Calculated properties

PdAg2O2 (space group Immm) was studied in r²SCANh, where its theoretical least direct gap equals 1.96 eV.

Ga2InAlAs3Sb (space group Amm2) (+1.5% biaxial strain in the (001) plane) was studied in PET-MAD-S 1.6 (machine-learned potential), where its lowest optical phonon at the zone centre (negative if imaginary) equals 41.16 cm⁻¹.

Within r²SCAN, Na2Cu2P2O7F2 (space group C2/c) is found to have an elastic constant (C46) of -2.6 GPa.

Within r²SCAN, Na3EuTi2Nb2O12 (space group P1) is found to have a mean Bader basin volume (Na) of 8.0 Å³, a mean Bader basin volume (Eu) of 14.3 Å³, a mean Bader basin volume (Ti) of 6.9 Å³, a mean Bader basin volume (Nb) of 9.0 Å³ and a mean Bader basin volume (O) of 13.4 Å³.

ZnMgSe2 (space group Pmn2_1) was studied in r²SCAN, where its volume equals 22.7 Å³/atom.

Within r²SCAN, ZnNi4La2P3 (space group P-4m2) is found to have a states at the Fermi level of 0.56 per eV per atom.

Within r²SCAN+rVV10, PuNaRbBr6 (space group P-31c) is found to have a site moments (Pu) of 4.01 μB and a site moments (Br) of -0.03 μB.

Sc3RuGe3 (space group C2/m) was studied in r²SCAN, where its mean interband ε2 from 800 to 2500 nm equals 29.

Within PET-OMAD-S (machine-learned potential), ZnHg2Cd2Se5 (space group Cm) (+1.5% biaxial strain in the (001) plane, other dimensions held) is found to have a lowest optical phonon at the zone centre (negative if imaginary) of 24.11 cm⁻¹.

Within GGA-PBEsol, Cr6CSe2 (space group C2/m) is found to have a formation energy of -0.02 eV/atom.

Within r²SCAN, Cd2Sn2As2BiSb (space group C2) (+1.2% uniaxial strain along [100]) (remark: without LO-TO splitting) is found to have a highest zone-center phonon frequency of 200 cm-1.

Within PET-MAD-S 1.6 (machine-learned potential), β-MoGe2 (-3.6% uniaxial strain along [100], other dimensions held) is found to have a lowest optical phonon at the zone centre (negative if imaginary) of 194.1 cm⁻¹.

RhLaTe (space group P6_3/mmc) was studied in r²SCAN, where its colour CIELAB (L*) equals 75, its colour CIELAB (a*) equals -5, its colour CIELAB (b*) equals 3 and its colour CIELAB (C*) equals 6.

Within HSE, C8H10CdClN5O2S2 (space group P2_1) is found to have a theoretical least direct gap of 3.27 eV and a theoretical band gap with spin-orbit coupling of 3.27 eV.

Pnma SrTa2O6(100) on F-43m ZnSe(110) was studied in r²SCAN+rVV10, where its work of separation equals 0.88 J/m², its shortest distance across equals 2.04 Å and its interface dipole equals -1.73 eV.

Within r²SCAN, Pt2Co (space group Immm) is found to have a colour CIELAB (L*) of 86, a colour CIELAB (a*) of 2, a colour CIELAB (b*) of 3 and a colour CIELAB (C*) of 4.

NaSr3Be3B3O9F4 (space group R3m) was studied in r²SCAN, where its strongest infrared line equals 1273 cm-1, its strongest infrared line's intensity equals 5506 km/mol, its total infrared intensity equals 13991 km/mol and its highest polar longitudinal frequency equals 1384 cm-1.

the (01-12) corundum-type In2S3 surface (S-terminated, with In beneath) was studied in r²SCAN, where its tensile surface stress averaged over directions equals 0.5 N/m.

ZnHgTe2 (space group R3m) was studied in HSE, where its theoretical band gap equals 0.85 eV.

Within r²SCAN, Sc3Ge7 (space group Cmmm) is found to have a states at the Fermi level of 0.32 per eV per atom.

Ti3MoC2As2 (space group P3m1) was studied in GGA-PBEsol, where its formation energy equals -0.85 eV/atom.

Within r²SCAN, PtScAs (space group F-43m) is found to have a net magnetic moment of 0.00 μB/atom.

Within PET-OMat-S+D3(BJ) (machine-learned potential), CdTlKSiS4 (space group I222) is found to have a shear modulus (Hill average) of 13.25 GPa, a Young's modulus (Hill average) of 35.05 GPa, a Poisson's ratio (Hill average) of 0.323, a longitudinal speed of sound in a polycrystal of 3.361 km/s, a transverse speed of sound in a polycrystal of 1.719 km/s and an elastic Debye temperature of 199.6 K.

Within r²SCAN, Ca2Al7 (space group R-3m) is found to have a states at the Fermi level of 0.40 per eV per atom.

Within mBEEF, K2IBr3 (space group C2/m) is found to have a volume of 41.6 Å³/atom.

NiCuP2O7 (space group C2) was studied in r²SCAN+U shifted to the HSE06 gap, where its refractive index at long wavelengths equals 1.76, its electronic permittivity equals 3.10, its refractive index at 589 nm equals 1.80, its birefringence at long wavelengths equals 0.116, its birefringence at 589 nm equals 0.140 and its Abbe number equals 26.

Within HSE, 15R-ZnS (space group R3m) is found to have a highest vibration at Γ, without the longitudinal shift, in HSE06 of 341 cm⁻¹, a strength of the strongest infrared line in HSE06 of 342 km/mol per formula unit, a strength per volume of all the infrared lines in HSE06 of 13.83 km/mol per Å³, a share of the strongest infrared line in the strength of all, in HSE06 of 62 % and a frequency of the strongest infrared line in HSE06 of 272 cm⁻¹. Experimentally, ZnS (F-43m) has a highest zone-centre phonon of 276.9 cm⁻¹ (inelastic neutron scattering at room temperature).

Interstitial Bi in tetragonal zircon BiVO4 (space group I41/amd) (in the growth that favours it most) was studied in r²SCAN with HSE06 band edges (remark: further charges may be stable), where its formation energy with Fermi level in mid gap equals 0.80 eV.

Al5P2As2Sb (space group R3m) was studied in vdW-DF3-opt2, where its hole mass (harmonic mean over directions) equals 0.283 m_e.

Te_Se in Ge2TeSe (space group Pm) (in the growth that favours it most) was studied in r²SCAN+rVV10 with HSE06 band edges (remark: Its formation energy is below zero at every Fermi level, so either the crystal takes up this defect in bulk, or a competing phase that would limit it isn't listed), where its formation energy with Fermi level in mid gap equals -0.13 eV.

Within r²SCAN, PtSrAs (space group P6_3/mmc) is found to have a vibrational free energy (50 K) of 20 meV/atom, a vibrational free energy (100 K) of 13 meV/atom, a vibrational free energy (200 K) of -16 meV/atom, a vibrational free energy (298 K) of -55 meV/atom, a vibrational free energy (600 K) of -222 meV/atom and a vibrational free energy (1000 K) of -502 meV/atom.

Within r²SCAN with HSE06 band edges, Si_i in chalcopyrite MgSiAs2 (remark: further charges may be stable) is found to have a zero phonon line (electron capture at charge +2) of 1.16 eV, a relaxation energy (electron capture at charge +2) of 0.56 eV, a mean phonon energy (electron capture at charge +2) of 14 meV, a lower bound on the Huang Rhys factor (electron capture at charge +2) of 41.6, a classical barrier to nonradiative capture (electron capture at charge +2) of 0.16 eV and an emission peak if radiative (electron capture at charge +2) of 0.60 eV.